formula; space group; case; method; result; expt.
RbLaIn2I6; R3; -; HISS+SOC; theoretical smallest direct gap 3.270 eV; -
GaAl2BSb4; Pmm2; -; DFT-r2SCAN; theoretical smallest direct gap 0.373 eV; -
Ge4SiC3; P-6m2; -; DFT-HSE06; theoretical smallest direct gap 0.671 eV; -
RuN3O3I; P6_3mc; in the RuN3O3Br lattice; rVV10; theoretical smallest direct gap 0.726 eV; -
Ga4AlP5; I-4m2; -; DD-r2SCANH; "theoretical smallest direct gap 2.324 eV; median energy of the optical transitions 5.466 eV"; -
HfSe2 (hafnium diselenide); Pnma; -; HISS; theoretical smallest direct gap 1.241 eV; HfSe2 (1T, P-3m1): smallest direct gap 2.02 eV (reflectivity)
AlIn3N2PAs; P1; -3% [001] uniaxial strain, lateral dimensions fixed; DFT-HSE06; "theoretical smallest direct gap 1.173 eV; energy relative to the unstrained cell 9.679 meV/atom; uniaxial stress, positive in tension -5.543 GPa"; -
SbAlO3; Pm-3m; -; DFT (LDA); theoretical smallest direct gap 1.011 eV; -
CBrF3 (Halon 1301); Cmc2_1; in the CClF3 lattice; HSE06+D3; theoretical smallest direct gap 6.741 eV; -
Cd3Sn2ZnO6; C2; -; DFT-HSE06; theoretical smallest direct gap 2.177 eV; -
Na4BaAs2; R-3m; -; evGW@r2SCAN; theoretical smallest direct gap 1.328 eV; -
Ga6Te5Se; Cm; sheet, 1L nanosheet; HSE06+D3; theoretical smallest direct gap 2.167 eV; -